DFT results

[r2SCAN+rVV10] thallium gold sulfide TlAuS (space group Cmcm, no. 63): crystal density = 9.21 g/cm^3, formation energy ΔEcp relative to the most competing phases = 44 meV atom⁻¹, E_coh = 3.35 eV/atom
[PBEsol] scandium indium nitride ScInN2 (space group R-3m, no. 166): directionally averaged hole effective mass (harmonic mean) = 0.396 mₑ, isotropic shear modulus μ (Hill approximation) = 107.1 GPa, E_Hill = 270.7 GPa, single-crystal elastic constant C11 = 377.2 GPa, single-crystal elastic constant C12 = 111.6 GPa
[GFN1-xTB (tight binding)] GeSi2 (space group I-4m2, no. 119): calculated lowest direct band-gap energy E_dir = 0.556 eV
[HSE06] magnesium aluminum selenide Mg2Al2Se5 (space group C2, no. 5): calculated minimum direct band gap = 3.25 eV
[r2SCAN+rVV10] Sr3NCl3 (space group Pm-3m, no. 221): crystal density = 3.45 g/cm^3, formation energy ΔEcp relative to the most competing phases = 162 meV atom⁻¹, E_coh = 4.18 eV/atom
[r2SCAN] Tm-Ni-In compound TmNi4In (space group F-43m, no. 216) (remark: 4f levels left out): calculated band gap = 0.00 eV
[r2SCAN] Th-Pa-Al compound ThPaAl4 (space group F-43m, no. 216): net spin moment = 0.00 μB per atom
[PBEsol] ZrNbC (space group R3m): lowest optical phonon frequency at Γ (imaginary shown as negative) = 180.7 cm^-1
[r2SCAN+U] NaGdTiO4 (space group Ama2) (remark: the magnetic order is undecided): net spin moment = 1.00 μB per atom
[r2SCAN] thallium hafnium fluoride Tl2HfF6 (space group Fm-3m, no. 225): crystal density = 6.97 g/cm^3, formation energy ΔEcp relative to the most competing phases = 62 meV atom⁻¹, E_coh = 4.87 eV/atom
[r2SCAN] potassium strontium ruthenium arsenide KSrRu4As4 (space group P4/mmm, no. 123): shear modulus of elasticity = 32 GPa, modulus of elasticity in tension = 82 GPa
[a learned potential, on a structure that the potential relaxed and DFT didn't] cerium tungsten oxide Ce3W9O28 (space group I4mm, no. 107): volume after relaxation with a machine-learning interatomic potential instead of DFT = 13.08 A^3/atom, MLFF formation energy E_form of the MLFF-optimised structure without DFT re-optimisation = -2.487 eV/atom, MLP-predicted formation energy with respect to competing phases for a structure relaxed by the MLP only, without DFT = 69 meV atom⁻¹
[VASP (PBE)] cation-first InAs-on-AlInSb2 heterojunction at a strain of −1% (remark: positive if it keeps its carrier in the second material): VBO = 0.233 eV, CB offset = -1.29 eV
[PBE] Na3BrI2 (space group P-3m1, no. 164), under biaxial strain of +3% in the (0001) plane (remark: without LO-TO splitting): highest Γ-point phonon frequency = 160 cm^-1
[r2SCAN, of the electrons alone, at long wavelengths] PbTeO3 (space group P21/c, no. 14): refr. index = 2.131, birefringence Δn = 0.133 [observed: PbTeO3 (plumbotellurite, α, orthorhombic): refractive index 2.23 (at 589 nm)]
[r2SCAN+rVV10] GaZrSe (space group I4/mmm), (001) surface: surface formation energy = 0.58 J/m^2
[r2SCAN] Sc-Au compound ScAu4 (space group C2/c, no. 15): E_f = -0.53 eV/atom [observed: ScAu4 (I4/m): formation enthalpy -286.5 kJ/mol (high-temperature direct synthesis calorimetry)]
[r2SCAN] V6CoRh (space group Pm-3): atomic volume = 12.9 A^3/atom
[r2SCAN] lithium magnesium silicide Li2MgSi (space group F-43m, no. 216): ω_max(Γ) without LO-TO splitting = 360 cm^-1, min. optical phonon freq. = 215 cm^-1, root mean square phonon frequency ω_rms = 260 cm^-1
[PBEsol] BPSe4 (space group I-4): bulk elastic modulus = 30 GPa
[PBEsol] CsKLiGaF6 (space group F-43m, no. 216): atomic volume = 14.1 A^3/atom
[PBEsol] Ca4Se3O (space group Pm-3m, no. 221): E_f = -2.04 eV/atom
[PBEsol] Heusler HfPd2Al (space group Fm-3m, no. 225): electronic density of states near the Fermi level (within about 0.2 eV) = 0.588 states/eV per atom, Fermi velocity averaged over the Fermi surface = 4.752 10⁵ m/s
[PBEsol] InGaN2 (space group P3m1), -3% biaxial strain in the (0001) plane: cell length a = 3.250 Å, unit-cell parameter c = 5.592 Å, crystal density = 6.899 g/cm^3, mean nearest-neighbour (NN) spacing = 1.971 Å, distance from indium to the closest atom in its first coordination shell = 2.079 Å, largest In–ligand distance in the first coordination shell = 2.151 Å